Within r2SCAN meta-GGA, tugtupite (Na4BeAlSi4O12Cl) (at 600 K) is found to have a phonon thermal conductivity of 2.0 W/(m·K), a lattice contribution to thermal conductivity in the isotopically pure limit of 2.0 W/(m·K), a polycrystalline lattice thermal conductivity (100 nm grain size) of 1.8 W/(m·K), a lattice component of thermal diffusivity of 0.79 mm²/s, an isochoric heat capacity per unit volume of 2.53 MJ/(m³ K) and a specific-heat-weighted anharmonic phonon linewidth in percent of frequency of 5.6.
the strontium calcium phosphide SrCa2P2 (P-3m1) (at 300 K) was studied in r2SCAN+rVV10, where its phonon thermal conductivity equals 4.6 W/(m·K), its lattice contribution to thermal conductivity in the isotopically pure limit equals 4.6 W/(m·K), its polycrystalline lattice thermal conductivity (100 nm grain size) equals 3.0 W/(m·K), its lattice component of thermal diffusivity equals 3.4 mm²/s, its isochoric heat capacity per unit volume equals 1.36 MJ/(m³ K) and its specific-heat-weighted anharmonic phonon linewidth in percent of frequency equals 1.8.
Within r2SCAN meta-GGA, rubidium 2-thiobarbiturate (C2/m) (at 300 K) is found to have a phonon thermal conductivity of 0.98 W/(m·K), a lattice contribution to thermal conductivity in the isotopically pure limit of 1.0 W/(m·K), a polycrystalline lattice thermal conductivity (100 nm grain size) of 0.94 W/(m·K), a lattice component of thermal diffusivity of 0.64 mm²/s and an isochoric heat capacity per unit volume of 1.52 MJ/(m³ K).
Within r2SCAN+U, the zinc nickel aluminum oxide ZnNiAlO4 (C2/c) (at 300 K) is found to have a lattice thermal conductivity κ_L in the a direction of 28 W/(m·K), a phonon thermal conductivity along b of 25 W/(m·K) and a c-axis lattice thermal conductivity of 26 W/(m·K).
Within r2SCAN+rVV10, PtP2S6 (C2) (at 300 K) is found to have a phonon thermal conductivity of 11 W/(m·K), a lattice contribution to thermal conductivity in the isotopically pure limit of 11 W/(m·K), a polycrystalline lattice thermal conductivity (100 nm grain size) of 4.9 W/(m·K), a lattice component of thermal diffusivity of 6.8 mm²/s, an isochoric heat capacity per unit volume of 1.67 MJ/(m³ K) and a specific-heat-weighted anharmonic phonon linewidth in percent of frequency of 0.62.
Sr6N2Te3 (I4/mmm) (at 300 K) was studied in r2SCAN+rVV10, where its phonon thermal conductivity equals 2.1 W/(m·K), its lattice contribution to thermal conductivity in the isotopically pure limit equals 2.2 W/(m·K), its polycrystalline lattice thermal conductivity (100 nm grain size) equals 1.7 W/(m·K), its lattice component of thermal diffusivity equals 1.7 mm²/s, its isochoric heat capacity per unit volume equals 1.28 MJ/(m³ K) and its specific-heat-weighted anharmonic phonon linewidth in percent of frequency equals 2.5.
Zn3MoN4 (Pmn21) (at 300 K) was studied in r2SCAN meta-GGA, where its phonon thermal conductivity equals 31 W/(m·K), its lattice contribution to thermal conductivity in the isotopically pure limit equals 34 W/(m·K), its polycrystalline lattice thermal conductivity (100 nm grain size) equals 12 W/(m·K), its lattice component of thermal diffusivity equals 12 mm²/s, its isochoric heat capacity per unit volume equals 2.58 MJ/(m³ K) and its specific-heat-weighted anharmonic phonon linewidth in percent of frequency equals 1.1.
Within r2SCAN meta-GGA, hexagonal pentatitanium trisilicide (at 600 K) (remark: metallic, and in good metals electrons carry most of the heat; by r2SCAN, their part is 16 W/(m K) at 300 K; the lattice part leaves out scattering by electrons, so may be too high) is found to have a phonon thermal conductivity of 7.6 W/(m·K), a lattice contribution to thermal conductivity in the isotopically pure limit of 7.8 W/(m·K), a polycrystalline lattice thermal conductivity (100 nm grain size) of 5.7 W/(m·K), a lattice component of thermal diffusivity of 2.9 mm²/s, an isochoric heat capacity per unit volume of 2.60 MJ/(m³ K) and a specific-heat-weighted anharmonic phonon linewidth in percent of frequency of 1.1.
NiAsO4 (I4_1md) (at 600 K) was studied in r2SCAN+U, where its phonon thermal conductivity equals 7.2 W/(m·K), its lattice contribution to thermal conductivity in the isotopically pure limit equals 7.3 W/(m·K), its polycrystalline lattice thermal conductivity (100 nm grain size) equals 5.7 W/(m·K), its lattice component of thermal diffusivity equals 1.8 mm²/s, its isochoric heat capacity per unit volume equals 4.01 MJ/(m³ K) and its specific-heat-weighted anharmonic phonon linewidth in percent of frequency equals 3.0.
Within r2SCAN+U, the magnesium nickel niobium oxide Mg2NiNb2O8 (C2/c) (at 300 K) is found to have a phonon thermal conductivity of 5.9 W/(m·K), a lattice contribution to thermal conductivity in the isotopically pure limit of 5.9 W/(m·K), a polycrystalline lattice thermal conductivity (100 nm grain size) of 4.2 W/(m·K), a lattice component of thermal diffusivity of 2.1 mm²/s, an isochoric heat capacity per unit volume of 2.82 MJ/(m³ K) and a specific-heat-weighted anharmonic phonon linewidth in percent of frequency of 1.7.
Within r2SCAN+U, Zn4MnO5 (P3m1) (at 300 K) is found to have a lattice thermal conductivity κ_L in the a direction of 28 W/(m·K), a phonon thermal conductivity along b of 28 W/(m·K) and a c-axis lattice thermal conductivity of 19 W/(m·K).
Within r2SCAN meta-GGA, defect chalcopyrite zinc thiogallate (at 300 K) is found to have a lattice thermal conductivity κ_L in the a direction of 14 W/(m·K), a phonon thermal conductivity along b of 14 W/(m·K) and a c-axis lattice thermal conductivity of 18 W/(m·K).
Within r2SCAN+U, the silver chromium oxide AgCr3O8 (C2/m) (at 600 K) is found to have a phonon thermal conductivity of 1.5 W/(m·K), a lattice contribution to thermal conductivity in the isotopically pure limit of 1.5 W/(m·K), a polycrystalline lattice thermal conductivity (100 nm grain size) of 1.4 W/(m·K), a lattice component of thermal diffusivity of 0.54 mm²/s, an isochoric heat capacity per unit volume of 2.80 MJ/(m³ K) and a specific-heat-weighted anharmonic phonon linewidth in percent of frequency of 6.0.
zinc sulfide (P3m1) (at 300 K) was studied in r2SCAN meta-GGA, where its phonon thermal conductivity equals 26 W/(m·K), its lattice contribution to thermal conductivity in the isotopically pure limit equals 29 W/(m·K), its polycrystalline lattice thermal conductivity (100 nm grain size) equals 8.9 W/(m·K), its lattice component of thermal diffusivity equals 14 mm²/s, its isochoric heat capacity per unit volume equals 1.91 MJ/(m³ K) and its specific-heat-weighted anharmonic phonon linewidth in percent of frequency equals 1.8. In the lab, ZnS (cubic, F-43m) shows a thermal conductivity of 27 W/(m K) (single crystal, undoped).
Within r2SCAN+rVV10, As2P (C2/m) (at 300 K) is found to have a lattice thermal conductivity κ_L in the a direction of 2.9 W/(m·K), a phonon thermal conductivity along b of 29 W/(m·K) and a c-axis lattice thermal conductivity of 3.7 W/(m·K).
In2AlAsSe3 (Cm) (at 600 K) was studied in r2SCAN+rVV10, where its phonon thermal conductivity equals 2.1 W/(m·K), its lattice contribution to thermal conductivity in the isotopically pure limit equals 2.1 W/(m·K), its polycrystalline lattice thermal conductivity (100 nm grain size) equals 1.6 W/(m·K), its lattice component of thermal diffusivity equals 1.4 mm²/s, its isochoric heat capacity per unit volume equals 1.50 MJ/(m³ K) and its specific-heat-weighted anharmonic phonon linewidth in percent of frequency equals 2.7.
the barium manganese titanium oxide Ba3MnTi2O9 (P6_3mc) (at 300 K) was studied in r2SCAN+U, where its lattice thermal conductivity κ_L in the a direction equals 4.9 W/(m·K), its phonon thermal conductivity along b equals 4.9 W/(m·K) and its c-axis lattice thermal conductivity equals 5.1 W/(m·K).
cesium uranyl bromide (P2_1/c) (at 300 K) was studied in r2SCAN+rVV10, where its phonon thermal conductivity along b equals 0.28 W/(m·K) and its c-axis lattice thermal conductivity equals 0.31 W/(m·K).
Gd2IrO6 (P212121) (at 600 K) was studied in r2SCAN meta-GGA, where its phonon thermal conductivity equals 2.0 W/(m·K), its lattice contribution to thermal conductivity in the isotopically pure limit equals 2.0 W/(m·K), its polycrystalline lattice thermal conductivity (100 nm grain size) equals 1.6 W/(m·K), its lattice component of thermal diffusivity equals 0.71 mm²/s, its isochoric heat capacity per unit volume equals 2.88 MJ/(m³ K) and its specific-heat-weighted anharmonic phonon linewidth in percent of frequency equals 3.9.
Within r2SCAN meta-GGA, the zinc beryllium selenide Zn3BeSe4 (I-42m) (at 300 K) is found to have a lattice thermal conductivity κ_L in the a direction of 16 W/(m·K), a phonon thermal conductivity along b of 16 W/(m·K) and a c-axis lattice thermal conductivity of 15 W/(m·K).
Within r2SCAN meta-GGA, the copper magnesium oxide CuMg4O5 (C2/m) (at 300 K) is found to have a phonon thermal conductivity of 17 W/(m·K), a lattice contribution to thermal conductivity in the isotopically pure limit of 18 W/(m·K), a polycrystalline lattice thermal conductivity (100 nm grain size) of 9.0 W/(m·K), a lattice component of thermal diffusivity of 5.1 mm²/s, an isochoric heat capacity per unit volume of 3.35 MJ/(m³ K) and a specific-heat-weighted anharmonic phonon linewidth in percent of frequency of 1.4.
Within r2SCAN+rVV10, thallium bismuth sulfide (R-3m) (at 300 K) is found to have a phonon thermal conductivity of 1.2 W/(m·K), a lattice contribution to thermal conductivity in the isotopically pure limit of 1.2 W/(m·K), a polycrystalline lattice thermal conductivity (100 nm grain size) of 1.1 W/(m·K), a lattice component of thermal diffusivity of 0.83 mm²/s, an isochoric heat capacity per unit volume of 1.49 MJ/(m³ K) and a specific-heat-weighted anharmonic phonon linewidth in percent of frequency of 7.3. In the lab, it shows a thermal conductivity of 0.875 W/(m K) (300 K).
BiNiO3 (P-1) (at 600 K) was studied in r2SCAN+U, where its lattice thermal conductivity κ_L in the a direction equals 1.9 W/(m·K), its phonon thermal conductivity along b equals 1.7 W/(m·K) and its c-axis lattice thermal conductivity equals 1.7 W/(m·K).
the gallium aluminum nitride Ga3AlN4 (P-43m) (at 300 K) was studied in r2SCAN meta-GGA, where its phonon thermal conductivity equals 130 W/(m·K), its lattice contribution to thermal conductivity in the isotopically pure limit equals 140 W/(m·K), its polycrystalline lattice thermal conductivity (100 nm grain size) equals 34 W/(m·K), its lattice component of thermal diffusivity equals 50 mm²/s, its isochoric heat capacity per unit volume equals 2.52 MJ/(m³ K) and its specific-heat-weighted anharmonic phonon linewidth in percent of frequency equals 0.35.